- tetragonal ordered Zn₀.₅Cd₀.₅S (P4̄m2): LDA Hill shear modulus 25.73 GPa, aggregate Young's modulus Y (VRH) 69.40 GPa, maximum zone-centre vibrational frequency of the computational cell 316.1 cm-1, mixing energy relative to ZnS and CdS in the F4̄3m structure 16.21 meV atom⁻¹, Hill-averaged Poisson ratio 0.348, longitudinal acoustic velocity (polycrystalline average) 4.836 km s⁻¹
- cubic NbZr₃C₄ (Pm3̄m): PET-OMAD-S (machine-learned potential) Hill shear modulus 152.3 GPa, aggregate Young's modulus Y (VRH) 373.6 GPa, maximum zone-centre vibrational frequency of the computational cell 560.7 cm-1, mixing energy relative to ZrC and NbC in the Fm3̄m structure -27.39 meV atom⁻¹, Hill-averaged Poisson ratio 0.226, longitudinal acoustic velocity (polycrystalline average) 7.819 km s⁻¹
- rock-salt tin monotelluride (Fm3̄m): PBEsol Hill shear modulus 31.57 GPa, aggregate Young's modulus Y (VRH) 77.57 GPa, elastic stiffness constant C11 139.8 GPa, elastic stiffness constant C12 1.54 GPa, elastic stiffness constant C44 17.53 GPa, Hill-averaged Poisson ratio 0.229 [measured: shear modulus = 20.8 GPa (isotropic average of measured elastic constants), Young's modulus = 51.2 GPa (ultrasonic pulse echo), C11 = 112.5 GPa (298 K), C12 = 7.5 GPa (298 K), C44 = 11.72 GPa (298 K), Poisson's ratio = 0.3 (ultrasonic pulse echo)]
- rhombohedral BAlSb₂ (R3m): PET-OMAD-S (machine-learned potential) Hill shear modulus 36.33 GPa, aggregate Young's modulus Y (VRH) 91.92 GPa, elastic stiffness constant C11 107.2 GPa, elastic stiffness constant C12 37.27 GPa, elastic stiffness constant C13 36.42 GPa, elastic stiffness constant C33 161.5 GPa
- B2 caesium iodide: LDA Hill shear modulus 10.20 GPa, aggregate Young's modulus Y (VRH) 25.53 GPa, elastic stiffness constant C11 29.87 GPa, elastic stiffness constant C12 10.75 GPa, elastic stiffness constant C44 10.65 GPa, maximum zone-centre vibrational frequency of the computational cell 77.88 cm-1 [measured: shear modulus = 7.28 GPa (CsCl type, 295 K, Hill average of measured single-crystal constants, ultrasonic pulse), Young's modulus = 18 GPa (cubic, 293 K, polycrystal average from single-crystal data), C11 = 24.52 GPa (single crystal, 300 K), C12 = 6.61 GPa (CsCl type, single crystal, 298 K), C44 = 6.28 GPa (single crystal, 300 K)]
- LiPtGa2 (Fm-3m): PET-OMAD-S (machine-learned potential) Hill shear modulus 21.73 GPa, aggregate Young's modulus Y (VRH) 61.20 GPa, elastic stiffness constant C11 113.0 GPa, elastic stiffness constant C12 110.2 GPa, elastic stiffness constant C44 65.65 GPa, Hill-averaged Poisson ratio 0.408
- tetragonal ordered Sc₀.₅Al₀.₅N (P4̄m2), ε_biax = -1.6% in the (001) plane: PBEsol Hill shear modulus 53.13 GPa, aggregate Young's modulus Y (VRH) 144.9 GPa, elastic stiffness constant C11 315.2 GPa, elastic stiffness constant C12 61.44 GPa, elastic stiffness constant C13 146.1 GPa
- wurtzite indium(III) nitride (P6₃mc), ε_biax = +4.5% in the (0001) plane: PBEsol Hill shear modulus 52.36 GPa, aggregate Young's modulus Y (VRH) 134.1 GPa, elastic stiffness constant C11 180.3 GPa, elastic stiffness constant C12 68.01 GPa, elastic stiffness constant C13 70.79 GPa, elastic stiffness constant C33 143.2 GPa [measured: InN (P63mc): C11 = 225 GPa (film, grazing-incidence inelastic x-ray scattering), C13 = 108 GPa (film, grazing-incidence inelastic x-ray scattering), C33 = 265 GPa (film, grazing-incidence inelastic x-ray scattering); unstrained InN (wurtzite, P63mc): C12 = 104 GPa (300 K)]
- BN (F-43m): PBEsol Hill shear modulus 390.0 GPa, aggregate Young's modulus Y (VRH) 875.1 GPa, elastic stiffness constant C11 792.4 GPa, elastic stiffness constant C12 182.5 GPa, elastic stiffness constant C44 459.8 GPa [measured: shear modulus = 409 GPa (cubic), Young's modulus = 850 GPa (cubic, polycrystal, bulk, 100 nm indent depth, nanoindentation), C11 = 820 GPa (cubic, 298 K), C12 = 190 GPa, C44 = 480 GPa]
- tetragonal PtMo₂W (P4/mmm): EAM (force field) Hill shear modulus 32.00 GPa, aggregate Young's modulus Y (VRH) 89.56 GPa, elastic stiffness constant C11 174.8 GPa, elastic stiffness constant C12 137.5 GPa, elastic stiffness constant C13 138.8 GPa, elastic stiffness constant C33 157.0 GPa
- zinc-blende AlAs (F-43m): PBEsol Hill shear modulus 39.71 GPa, aggregate Young's modulus Y (VRH) 100.6 GPa, elastic stiffness constant C11 107.8 GPa, elastic stiffness constant C12 54.17 GPa, elastic stiffness constant C44 51.69 GPa [measured: shear modulus = 44 GPa, Young's modulus = 116 GPa, C11 = 119.3 GPa (zinc blende, 300 K), C12 = 57.2 GPa (zinc blende, 300 K), C44 = 59.5 GPa (zinc blende, 300 K)]
- trigonal Cd₂MgCl₆ (P3̄1m): vdW-DF-C09 Hill shear modulus 13.38 GPa, aggregate Young's modulus Y (VRH) 34.26 GPa, maximum zone-centre vibrational frequency of the computational cell 294.4 cm-1, mixing energy relative to MgCl₂ and CdCl₂ in the P3̄m1 structure 4.956 meV atom⁻¹, Hill-averaged Poisson ratio 0.280
- trigonal AlBaGeH (P3m1): PET-OMAD-S (machine-learned potential) Hill shear modulus 35.46 GPa, aggregate Young's modulus Y (VRH) 84.98 GPa, elastic stiffness constant C11 114.7 GPa, elastic stiffness constant C12 31.29 GPa, elastic stiffness constant C13 23.64 GPa, elastic stiffness constant C33 59.28 GPa
- cubic Zn₃BeSe₄ (P4̄3m): PET-OMAD-S (machine-learned potential) Hill shear modulus 33.55 GPa, aggregate Young's modulus Y (VRH) 85.85 GPa, maximum zone-centre vibrational frequency of the computational cell 462.6 cm-1, mixing energy relative to ZnSe and BeSe in the F4̄3m structure 13.88 meV atom⁻¹, Hill-averaged Poisson ratio 0.280, longitudinal acoustic velocity (polycrystalline average) 4.602 km s⁻¹
- rock-salt lead(II) selenide (Fm3̄m): PBE Hill shear modulus 27.46 GPa, aggregate Young's modulus Y (VRH) 68.95 GPa, elastic stiffness constant C11 116.4 GPa, elastic stiffness constant C12 12.29 GPa, elastic stiffness constant C44 17.37 GPa, Hill-averaged Poisson ratio 0.256 [measured: shear modulus = 25.3 GPa (rock salt, ultrasonic sound velocity), Young's modulus = 66.9 GPa (clausthalite), C11 = 117.8 GPa (cubic, single crystal, 298 K), C12 = 19.7 GPa (rock salt, 77.4 K), C44 = 15.9 GPa (300 K), Poisson's ratio = 0.29 (rock salt, ultrasonic sound velocity)]
- rhombohedral BaSiF₆ (barium silicofluoride) (R3̄m): PET-OMAD-S (machine-learned potential) Hill shear modulus 26.40 GPa, aggregate Young's modulus Y (VRH) 68.55 GPa, elastic stiffness constant C11 96.70 GPa, elastic stiffness constant C12 38.10 GPa, elastic stiffness constant C13 28.97 GPa, elastic stiffness constant C33 126.5 GPa
- rhombohedral YNaSe₂ (R3̄m): PBEsol Hill shear modulus 26.55 GPa, aggregate Young's modulus Y (VRH) 65.65 GPa, elastic stiffness constant C11 92.02 GPa, elastic stiffness constant C12 24.37 GPa, elastic stiffness constant C13 22.75 GPa
- ScAlO3 (Pm-3m): MACE-MPA-0 (machine-learned potential) Hill shear modulus 124.8 GPa, aggregate Young's modulus Y (VRH) 314.0 GPa, E − E(R3̄c) 319.8 meV atom⁻¹, Hill-averaged Poisson ratio 0.258, longitudinal acoustic velocity (polycrystalline average) 9.598 km s⁻¹, polycrystalline transverse sound velocity 5.480 km s⁻¹ [measured: ScAlO3 (perovskite, Pnma): shear modulus = 140 GPa (isotropic aggregate value), longitudinal speed of sound = 10.08 km/s (isotropic aggregate value), transverse speed of sound = 5.72 km/s (isotropic aggregate)]
- tetragonal AlCo₂Nb (P4/mmm): SevenNet-0 (machine-learned potential) Hill shear modulus 45.46 GPa, aggregate Young's modulus Y (VRH) 127.7 GPa, elastic stiffness constant C11 270.4 GPa, elastic stiffness constant C12 184.0 GPa, elastic stiffness constant C13 196.0 GPa, elastic stiffness constant C33 330.7 GPa
- antiperovskite Sc₃BPb: PBEsol Hill shear modulus 70.43 GPa, aggregate Young's modulus Y (VRH) 165.5 GPa, elastic stiffness constant C11 199.1 GPa, elastic stiffness constant C12 27.73 GPa, elastic stiffness constant C44 61.76 GPa, Hill-averaged Poisson ratio 0.175
- L12 LuPt3 (Pm-3m): PET-OMAD-S (machine-learned potential) Hill shear modulus 84.58 GPa, aggregate Young's modulus Y (VRH) 221.0 GPa, elastic stiffness constant C11 263.5 GPa, elastic stiffness constant C12 153.9 GPa, elastic stiffness constant C44 113.2 GPa, Hill-averaged Poisson ratio 0.307
- HgPbBi2 (P3m1): PET-MAD-S 1.6 (machine-learned potential) Hill shear modulus 6.63 GPa, aggregate Young's modulus Y (VRH) 18.70 GPa, elastic stiffness constant C11 53.25 GPa, elastic stiffness constant C12 34.80 GPa, elastic stiffness constant C13 22.05 GPa, elastic stiffness constant C33 47.92 GPa
- wurtzite GaN (P63mc), -1% uniaxial strain along [0001]: PBEsol Hill shear modulus 106.7 GPa, aggregate Young's modulus Y (VRH) 270.9 GPa, elastic stiffness constant C11 347.8 GPa, elastic stiffness constant C12 133.1 GPa, elastic stiffness constant C13 102.4 GPa [measured: unstrained GaN (P63mc): shear modulus = 123 GPa (isotropic average of measured elastic constants), C11 = 390 GPa (298 K); unstrained GaN (hexagonal, P63mc): Young's modulus = 305 GPa (Voigt average of measured single-crystal stiffnesses); unstrained GaN (wurtzite, P63mc): C12 = 145 GPa, C13 = 106 GPa]
- cubic ordered In₀.₇₅Ga₀.₂₅Sb (P4̄3m): PET-OMAD-S (machine-learned potential) Hill shear modulus 21.17 GPa, aggregate Young's modulus Y (VRH) 54.45 GPa, maximum zone-centre vibrational frequency of the computational cell 190.8 cm-1, mixing energy relative to GaSb and InSb in the F4̄3m structure 9.703 meV atom⁻¹, Hill-averaged Poisson ratio 0.286, empirical Vickers hardness estimate 3.197 GPa
- trigonal Sn₃N₄ (tin(IV) nitride) (P31c): r2SCAN Hill shear modulus 48.31 GPa, aggregate Young's modulus Y (VRH) 128.5 GPa, elastic stiffness constant C11 193.5 GPa, elastic stiffness constant C12 96.22 GPa, elastic stiffness constant C13 89.18 GPa [measured: Sn3N4 (γ, spinel, Fd-3m): shear modulus = 64 GPa (nanoindentation)]
- Ta2RuAl5 (P4/mmm): MACE-MPA-0 (machine-learned potential) Hill shear modulus 59.11 GPa, aggregate Young's modulus Y (VRH) 159.2 GPa, elastic stiffness constant C11 219.3 GPa, elastic stiffness constant C12 192.1 GPa, elastic stiffness constant C13 113.5 GPa, elastic stiffness constant C33 278.0 GPa
- chalcopyrite silver aluminum diselenide (I4̄2d): PET-OMAD-S (machine-learned potential) Hill shear modulus 13.85 GPa, aggregate Young's modulus Y (VRH) 38.54 GPa, elastic stiffness constant C11 74.81 GPa, elastic stiffness constant C12 54.96 GPa, elastic stiffness constant C13 51.35 GPa, elastic stiffness constant C33 69.15 GPa
- trigonal B₂NP (P3m1), +2.4% uniaxial deformation along [11̄00]: PBEsol Hill shear modulus 176.7 GPa, aggregate Young's modulus Y (VRH) 412.5 GPa, strain energy Es 6.160 meV atom⁻¹, uniaxial normal stress (compression negative) 8.980 GPa, Hill-averaged Poisson ratio 0.167, longitudinal acoustic velocity (polycrystalline average) 11.89 km s⁻¹
- tetragonal InBN₂ (P4̄m2): PET-OMat-S (machine-learned potential) Hill shear modulus 105.3 GPa, aggregate Young's modulus Y (VRH) 268.3 GPa, elastic stiffness constant C11 348.8 GPa, elastic stiffness constant C12 76.20 GPa, elastic stiffness constant C13 139.8 GPa, elastic stiffness constant C33 387.0 GPa
- orthorhombic Mg₂Na (Cmcm): PET-OMAD-S (machine-learned potential) Hill shear modulus 10.61 GPa, aggregate Young's modulus Y (VRH) 27.48 GPa, maximum zone-centre vibrational frequency of the computational cell 219.8 cm-1, ΔE_mix vs. P63/mmc Na and P63/mmc Mg 82.91 meV atom⁻¹, Hill-averaged Poisson ratio 0.295, longitudinal acoustic velocity (polycrystalline average) 4.838 km s⁻¹
- rhombohedral ordered Cd₀.₅Mg₀.₅Se (R3m): PBEsol Hill shear modulus 15.10 GPa, aggregate Young's modulus Y (VRH) 41.16 GPa, elastic stiffness constant C11 75.75 GPa, elastic stiffness constant C12 40.37 GPa, elastic stiffness constant C13 34.82 GPa
- L21 AlCu₂Sc: PET-OMAD-S (machine-learned potential) Hill shear modulus 45.16 GPa, aggregate Young's modulus Y (VRH) 118.8 GPa, elastic stiffness constant C11 142.0 GPa, elastic stiffness constant C12 89.67 GPa, elastic stiffness constant C44 65.06 GPa, Hill-averaged Poisson ratio 0.315